[r²SCAN] TiRu3O8 in Immm: closest Ru–O contact distance = 1.90 angstrom, closest Ti–O contact distance = 1.93 angstrom
[r²SCAN] La2Pd4CuZn3 in P-4m2, #115: ħω_p = 4.15 eV, RMS Fermi velocity = 5.24 ×10⁵ m/s, product of electrical resistivity ρ and carrier mean free path λ = 16.3 ×10⁻¹⁶ Ω m², minimum plasma frequency = 3.78 eV, Drude plasma energy (maximum over directions) = 4.32 eV, figure of merit ρλ along the optimal transport axis = 15.3 ×10⁻¹⁶ Ω m²
[PBEsol+DMFT] VSi5C6 in P3m1, #156: largest paramagnetic-state d-shell local moment at long times = 0.341 Bohr magnetons, largest equal-time local magnetic moment of any d shell = 1.708 Bohr magnetons, quasiparticle mass renormalisation = 1.248
[r2SCAN+rVV10] SrCaMgSbAs in Cmc21, #36, at 300 K: size of cubic forces relative to harmonic forces in per cent for classical thermal motion = 18, four-phonon scattering as a percentage of all scattering of heat-carrying phonons = 8, percentage of κ_lat carried by phonon coherences = 4
[r²SCAN] Li2W2O7 in P-1, #2, at 300 K: phonon frequency below which 50% of the heat is carried for a grain size of 100 nm = 48 cm-1, phonon frequency below which 90% of the heat is carried for a grain size of 100 nm = 211 cm-1
[r2SCAN with HSE06 band edges] Cu2HgSiS4 in Pmn21, Cu vacancy: (−/0) acceptor level above the valence band = 0.07 eV, (−/0) acceptor level below the conduction band = 1.57 eV
[r²SCAN] Rh2InP in Pmmn: shear modulus of elasticity = 67.5 GPa, Young's modulus E = 177 GPa, Poisson's coefficient ν = 0.31, ρ_calc = 8.93 g/cm³, modulus of hydrostatic compression = 158 GPa, A^U = 0.57
[r²SCAN] Cs3AgSe2 in R-3c, #167: high-frequency dielectric constant ε∞ (r2SCAN) = 3.53
[PBEsol] YWO4 in I41/a, #88, at 12 GPa: volume per atom = 11 Å³/atom
[r²SCAN] Mg2NiSn2 in C2/m, #12: Ni 3d projected DOS at the Fermi level (states/eV per Ni atom) = 0.41, Sn 5s projected DOS at the Fermi level (states/eV per Sn atom) = 0.040, Sn 5p projected DOS at the Fermi level (states/eV per Sn atom) = 0.35
[HSE06] AcTcO4F2 in P1: theoretical Eg (direct) = 4.90 eV
[r²SCAN] HfTi2NiRh2Al3 in Amm2, #38: Re(ε) at 633 nm = 3.7, imaginary part of the relative permittivity at 633 nm = 25
[r2SCAN+rVV10] CuHg2BS4 in I-4: bulk modulus B0 = 85 GPa
[r2SCAN with HSE06 band edges] Ca2Ge3O8 in C2/m, #12, Ge-on-Ca antisite defect (remark: further charges may be stable): (+/2+) double donor level above the valence band = 2.36 eV, (+/2+) double donor level below the conduction band = 2.70 eV, (0/+) donor level above the valence band = 2.54 eV, (0/+) donor level below the conduction band = 2.52 eV
[r²SCAN] FeNiPd4 in Cmmm, #65: 44 component of the elastic stiffness tensor in Voigt notation = 102 GPa, 55 component of the elastic stiffness tensor in Voigt notation = 87.2 GPa, 66 component of the elastic stiffness tensor in Voigt notation = 98.7 GPa
[r2SCAN+rVV10] Cr3Si(100)/AlInAs2(100) [zincblende (110)] junction (remark: this method failed a lab check: work of separation): work per unit area to separate the interface into two free surfaces = 2.39 J/m²
[r2SCAN+rVV10] Bi34Ir3Br37 in P1, #1: occupied Br 4p band centre relative to the VBM = -2.99 eV
[PET-OMat-S (machine-learned potential)] GePb2C2Sn in I-4m2, #119: volume per atom = 23 Å³/atom
[PET-OMat-S+D3(BJ) (machine-learned potential)] SbSeCl in P21/m, #11, 2D sheet, 2 layers: cleaving energy = 0.3 J/m²
[r2SCAN+U] CoFeCrO4 in Imma, #74: Cr rms displacement from equilibrium along a, ⟨u_a²⟩^(1/2), at 298 K = 0.059 angstrom, square root of the b-axis mean-square displacement of Cr at 298 K = 0.055 angstrom, rms vibrational amplitude of chromium in the c direction at 298 K = 0.058 angstrom, O rms displacement from equilibrium along a, ⟨u_a²⟩^(1/2), at 298 K = 0.071 angstrom, square root of the b-axis mean-square displacement of O at 298 K = 0.069 angstrom, rms vibrational amplitude of oxygen in the c direction at 298 K = 0.071 angstrom
[HSE06] Sc2InGaN4 in Imm2, #44: ρ_calc = 4.929 g/cm³, average distance from each atom to its closest neighbor = 2.035 angstrom, lattice constant a = 6.770 angstrom, b-axis lattice constant = 6.831 angstrom, c-axis lattice parameter = 9.631 angstrom
[r²SCAN] LaHfAuAs3 in P21/m: Fermi-level density of states = 0.33 per eV per atom
[r²SCAN] Lu7Pd2Te2 in Imm2, #44: volume per atom = 25 Å³/atom; vs lab value: volume 25.34 Å³/atom (diffraction)
[r²SCAN] FrDy2AlO5 in P-6m2, #187: ρ_calc = 8.09 g/cm³, E_hull (compound itself excluded from the hull) = 245 meV atom⁻¹